Task: estimate the r2SCAN+rVV10 result for BiNiTe (P3m1).
Answer: volume per atom 23.6 Å3/atom

Q: What does PET-OMat-S (machine-learned potential) give for CuGaGe (F-43m)?
A: The volume per atom is 16.9 Å3/atom.

Q: What does MS-B86bl give for Al2Ga2InAs5 (I-4m2)?
A: The volume per atom is 24.4 Å3/atom.

Task: estimate the DFT-LDA result for monteponite (cadmium oxide).
Answer: volume per atom 12.4 Å3/atom
As measured, CdO (Fm-3m) has a volume of 12.95 Å³/atom (diffraction).

Task: estimate the B3LYP result for BiOsBa2O6 (R-3) (-1.5% [1-100] uniaxial strain) (remark: not the ground state; doubtful: the cells may differ in a second way, such as a distortion that only some of them made, so their differences needn't come from the stated change).
Answer: volume per atom 15.8 Å3/atom

Task: estimate the r2SCAN meta-GGA result for Fe4Ti3Hf (P4/mmm).
Answer: volume per atom 13.3 Å3/atom

Task: estimate the DFT (PBEsol) result for VNi2Si (P21/m) (at 10 GPa).
Answer: volume per atom 10.9 Å3/atom

Q: What does DFT (PBEsol) give for Heusler AlCo2Ti (Fm-3m)?
A: The volume per atom is 11.9 Å3/atom.

Q: What does r2SCAN+U give for CaCoTi2O6 (P42/nmc)?
A: The volume per atom is 10.5 Å3/atom.

Task: estimate the r2SCAN meta-GGA result for Zn3Be2S5 (R3m) (-1.2% [0001] uniaxial strain).
Answer: volume per atom 17.4 Å3/atom

Q: What does LDA+U give for Sr3Zn3BiAs2H3 (R3)?
A: The volume per atom is 18.3 Å3/atom.

Q: What does HSEsol give for BiSc2La2Sb (I4mm)?
A: The volume per atom is 28.4 Å3/atom.

Task: estimate the r2SCAN meta-GGA result for L10 RhV (+2% [100] uniaxial strain).
Answer: volume per atom 13.5 Å3/atom
In the lab, unstrained RhV (P4/mmm) shows a volume of 13.58 Å³/atom (diffraction).

Task: estimate the r2SCAN meta-GGA result for Mg2PN3 (Cmc21) (+1% biaxial strain in the (100) plane).
Answer: volume per atom 10.9 Å3/atom
Measurements on unstrained Mg2PN3 (Cmc21) find a volume of 10.87 Å³/atom (diffraction).

Task: estimate the r2SCAN meta-GGA result for Zn5RuY6 (Cmmm).
Answer: volume per atom 22.0 Å3/atom

Q: What does DFT-LDA give for CrB-type scandium monosilicide?
A: The volume per atom is 17.2 Å3/atom.

Q: What does r2SCAN meta-GGA give for δ′-NbN (P63/mmc)?
A: The volume per atom is 10.7 Å3/atom.
In the lab, NbN (P63/mmc) shows a volume of 10.55 Å³/atom (diffraction).

Task: estimate the r2SCAN meta-GGA result for Hf8Sc6N15 (I4/m).
Answer: volume per atom 11.8 Å3/atom

Q: What does r2SCAN meta-GGA give for Pr4LiGe4 (Pnma)?
A: The volume per atom is 25.8 Å3/atom.

Q: What does PET-OMat-S (machine-learned potential) give for Zn2MgSeTe2 (P3m1)?
A: The volume per atom is 29.0 Å3/atom.

Q: What does PET-OMAD-S (machine-learned potential) give for HfAuCuIn (F-43m)?
A: The volume per atom is 17.4 Å3/atom.

Task: estimate the r2SCAN meta-GGA result for Ga2ZnAg2S5 (Cm) ((001) in-plane biaxial strain of -1%).
Answer: volume per atom 20.9 Å3/atom

Q: What does r2SCAN+rVV10 give for Bi4SeS2 (R-3m)?
A: The volume per atom is 29.1 Å3/atom.

Task: estimate the r2SCAN meta-GGA result for Ni3SrP3 (Pm-3n).
Answer: volume per atom 16.8 Å3/atom